Calculated properties

- Ag₂CdThTe₄ (P2/m, No. 10): r²SCAN minimum optical phonon frequency ω_min at the Γ point (imaginary modes negative) -35.04 cm^-1
- Rb2NaEuCl6 (Fm-3m): r2SCAN+rVV10 electron DOS effective mass 3.3 m₀, electron effective density of states (Nc) at 300 K 1.5e+20 per cm³, opposite-spin CB edge relative to the overall CB minimum 4.01 eV, effective mass of a hole (m*_h) 4.1 m₀, density-of-states mass m_d* for holes 5.7 m₀, effective DOS N_v (T = 300 K) 3.4e+20 per cm³
- Ba₄BiSbO (I4mm, No. 107): r2SCAN+rVV10 net magnetic moment μ 0.00 μ_B/atom
- NbTi₂Te₆ (C2/m, No. 12): rVV10 atomic volume 28.7 A^3/atom
- AlB2-type CrB₂: r²SCAN local spin moment on Cr 1.91 μB; vs expt.: ordered moment 0.5 μB (hexagonal C32 (AlB2-type), single crystal, for Cr, neutron scattering)
- CeBS₃ (Pna2₁, No. 33), 600 K: r²SCAN lattice thermal conductivity κ_L of an individual 100 nm crystallite along the a axis 0.53 W/m·K, phonon thermal conductivity in the b direction inside one 100 nm grain 0.62 W/m·K, single-grain lattice thermal conductivity κ_l (c axis, 100 nm grain) 0.89 W/m·K
- TiS₃(001) with a NdS(100) overlayer: r2SCAN+rVV10 (remark: this method failed a lab check: work of separation) work of interfacial separation 1.37 J/m^2
- Ba4AuBi2 (R-3m): r2SCAN+rVV10 Fermi-level density of states g(E_F) in the presence of SOC 0.74 per eV per atom
- K₆Fe₂O₅ (Cm, No. 8): r2SCAN+U bulk modulus B_0 35 GPa
- Ag₂GeTe₃ (Cmc2₁, No. 36), holes in the valence band: HSE06 + SOC peak thermoelectric power factor per relaxation time at 300 K for a thermopower magnitude of 100 μV/K or more 3.3 ×10¹⁰ W/(m K² s)
- HfTi₂B₆ (P6/mmm, No. 191), spin-orbit: if heavy: the bands' velocities (r2SCAN, with PBEsol's spin-orbit correction) ħω_p (r2SCAN, incl. any SOC correction) 3.83 eV
- HgAuAsS₃ (Cc, No. 9): r2SCAN+rVV10 atomic volume 22.9 A^3/atom
- BiSiSe₃ (R-3, No. 148), point defect O_Se, under the most favorable growth conditions for the defect: r2SCAN+rVV10 with HSE06 band edges (remark: further charges may be stable) E_f(q = 0, E_F = E_VBM) 2.00 eV, E_f(q = -2, E_F = E_VBM) 3.83 eV
- VW₂MoSi₈ (Cmmm, No. 65): PBEsol minimum optical phonon frequency ω_min at the Γ point (imaginary modes negative) 153.3 cm^-1, electron-phonon interaction constant lambda 0.182, electron mean free path (EMFP) at 300 K 11.64 nm
- AlSc₂In (Pmmm, No. 47): r²SCAN minimum optical phonon frequency ω_min at the Γ point (imaginary modes negative) 130.4 cm^-1, electron-phonon interaction constant lambda 0.230, electron mean free path (EMFP) at 300 K 6.303 nm
- Ru₂Rh₃ (C2/m, No. 12): r²SCAN (remark: metallic, and in good metals electrons carry most of the heat) B/G ratio 1.61, P-wave velocity V_P 6.68 km/s, shear wave velocity 3.89 km/s, mean sound velocity v_m 4.32 km/s, θ_D 538 K, κ_ph,min 1.4 W/m·K; vs expt.: Rh0.6Ru0.4 (alloy): Debye temperature 527.9 K (calorimetric, from 1.4 to 4.2 K data, low-temperature specific heat)
- Si₂GeSn (Fmm2, No. 42), under 2 GPa: PBEsol atomic volume 24.5 A^3/atom
- CaLaPS (R3m): r2SCAN+rVV10 atomic volume 25.7 A^3/atom
- C₁₁H₁₅N₃O₄S (P-1, No. 2): HSE06 theoretical E_g^dir 3.33 eV, theoretical fundamental gap including spin–orbit effects 3.31 eV
- B-Ta₂O₅, point defect Au_Ta: DD-RSH-CAM (+/0) charge transition level above the VBM 1.97 eV, (+/0) charge transition level below the CBM 3.74 eV, (0/-) charge transition level above the VBM 2.34 eV, (0/-) charge transition level below the CBM 3.36 eV, (-/2-) charge transition level above the VBM 2.42 eV, (-/2-) charge transition level below the CBM 3.29 eV
- amorphous As17Ga6Se64.7S12.3: a learned potential density 3.997 g/cm³, atomic number density 33.45 atoms/nm³, mean coordination number (MCN) 2.312
- Si3As4 (C2/m): r²SCAN atomic volume 25.3 A^3/atom
- Ga₈Se (I4/mmm, No. 139): PBEsol ΔE_f 0.02 eV atom⁻¹
- Li₃Fe₂O₅ (Cc, No. 9): PBEsol+DMFT at 600 K, paramagnetic largest DMFT instantaneous local moment m_inst along the spin quantisation axis 4.64 μB, maximum single-axis long-lived local moment of the paramagnetic phase from DMFT 4.61 μB, theoretical energy gap of the paramagnetic state from dynamical mean-field theory 0.5 eV